compound; symmetry; system; theory; remark; result; observed
tetragonal spinel ZnV₂O₄; -; -; r2SCAN; -; "electronic density of states near the Fermi level (within about 0.4 eV) 0.460 states/eV per atom; maximum local spin moment 1.720 μ_B"; ordered moment = 0.65 μB (for V, 1.8 K, neutron powder diffraction)
Be2Ta; Fd-3m; -; r2SCAN; -; electronic density of states near the Fermi level (within about 0.4 eV) 0.585 states/eV per atom; -
Ga2Al2N3P; P3m1; -; LDA; -; electronic density of states near the Fermi level (within about 0.4 eV) 0.063 states/eV per atom; -
Nb; Im-3m; -; PBE; -; electronic density of states near the Fermi level (within about 0.4 eV) 1.336 states/eV per atom; -
cubic niobium carbide; -; -; PBE+SOC; -; electronic density of states near the Fermi level (within about 0.4 eV) 0.361 states/eV per atom; -
Zr₂Ir; No. 140; -; r2SCAN; -; electronic density of states near the Fermi level (within about 0.4 eV) 0.980 states/eV per atom; -
TaWS₂Se₂; No. 156; arsenic substitutional on sulfur (AsS) (next to 3 W), doped with 25% arsenic and biaxially strained by -2.4% in the (0001) plane; LDA; doubtful; electronic density of states near the Fermi level (within about 0.4 eV) 0.556 states/eV per atom; -
BaCdO₂; No. 123; -; r2SCAN; doubtful; electronic density of states near the Fermi level (within about 0.4 eV) 0.074 states/eV per atom; -
Ni₄Co₃Pt; No. 123; copper substitutional on nickel (CuNi) (next to 4 Co, 4 Ni and 4 Pt), x_Cu = 25%; PBEsol; -; "electronic density of states near the Fermi level (within about 0.4 eV) 1.198 states/eV per atom; spin polarisation in the vicinity of the Fermi level -63.10 %; total spin magnetic moment of the cell 7.048 μ_B; maximum local spin moment 1.711 μ_B"; -
delta-titanium hydride; No. 225; -; LDA; -; electronic density of states near the Fermi level (within about 0.4 eV) 0.463 states/eV per atom; -
AlGaNAs; No. 156; germanium substitutional on aluminum (GeAl) (4-fold site), x_Ge = 25%; PBE; -; electronic density of states near the Fermi level (within about 0.4 eV) 0.210 states/eV per atom; -
rocksalt zirconium nitride; No. 225; -; PBEsol; -; "electronic density of states near the Fermi level (within about 0.4 eV) 0.322 states/eV per atom; Hill-averaged shear modulus GH 160.5 GPa; E_Hill 402.0 GPa; elastic stiffness constant C11 593.9 GPa; elastic stiffness constant C12 108.5 GPa; elastic stiffness constant C44 121.0 GPa"; shear modulus = 160 GPa, Young's modulus = 510 GPa (fcc), C11 = 471 GPa (rock salt), C12 = 88 GPa (295 K, neutron scattering), C44 = 138 GPa (rock salt)
TaSiC₂; No. 156; -; PBE; -; electronic density of states near the Fermi level (within about 0.4 eV) 0.330 states/eV per atom; -
ZrP₂ (zirconium diphosphide); No. 62; niobium substitutional on zirconium (NbZr), substitution level 1/8; PBE; -; electronic density of states near the Fermi level (within about 0.4 eV) 0.237 states/eV per atom; -
α-tantalum hemicarbide; No. 164; neutral tantalum vacancy (VTa), 27-atom simulation cell; optB88-vdW; -; electronic density of states near the Fermi level (within about 0.4 eV) 0.421 states/eV per atom; -
ZrScRu2; P4/mmm; -; optB88-vdW; -; electronic density of states near the Fermi level (within about 0.4 eV) 0.460 states/eV per atom; -